Calculated properties

crystal	space group	case	functional	remark	result	experiment
W-Ru-Al compound WRuAl$_2$	#123	-	LDA	-	density of electronic states g(E) within roughly 0.2 eV on either side of the Fermi level 0.731 states/eV per atom; Fermi velocity averaged over the Fermi surface 4.502 10⁵ m/s	-
Ba-Pt-Zn compound Ba$_2$PtZn$_2$	#12	substitutional Au impurity at the Pt site (Au$_\text{Pt}$), 1 in 6	HSE06	-	substitution energy 0.65 eV	-
CdCO3	R-3c	on the lattice of ZnCO3	PBEsol	-	m$_e$* 0.69 m_0	-
KCaF3	Pnma	interstitial F, in the growth that favours it most	r2SCAN with HSE06 band edges	-	formation energy E$_f$ of the defect with charge +1 for a Fermi level at the top of the valence band 0.45 eV; formation energy E$_f$ of the defect with charge 0 for a Fermi level at the top of the valence band 1.30 eV; formation energy E$_f$ of the defect with charge -1 for a Fermi level at the top of the valence band 3.85 eV	-
awaruite (Ni$_3$Fe)	-	-3% uniaxial strain along [110], other dimensions held	OFR2	-	magnetic moment 1.21 μB/atom	unstrained Ni3Fe (Pm-3m): saturation moment per atom = 1.183 μB (magnetic induction)
HfZrSb (hafnium zirconium antimonide)	#139	(001)-oriented surface	r²SCAN	-	surface energy σ 1.23 J m-2	-
Lu2Pd2Si	Immm	-	HSE06	-	calculated energy gap 0.00 eV	-
CuMn$_2$P$_2$N$_5$	#36	-	r2SCAN+U	-	average volume per atom 10.7 A^3/atom	-
La-Ag-Ga compound La$_5$Ag$_2$Ga$_2$	#64	-	r²SCAN	-	NN Ga–Ga separation 2.57 angstrom; shortest La–Ag distance 3.18 angstrom; shortest La–Ga distance 3.20 angstrom	-
AlB$_3$P$_3$As	#8	-	LDA	-	hole effective mass (harmonic mean over directions) 0.343 m_0	-
film of hexagonal tantalum disulfide (0001) on rhombohedral La$_4$Ti$_3$O$_{12}$(0001)	-	-	r2SCAN+rVV10 with HSE06 band edges	this method failed a lab check: a barrier's change between two metals on one substrate	electron barrier height 3.72 eV; hole barrier height 0.771 eV	-
Cs$_5$Au$_2$OI	#71	-	r2SCAN+rVV10	-	ΔH$_f$ -0.91 eV per atom	-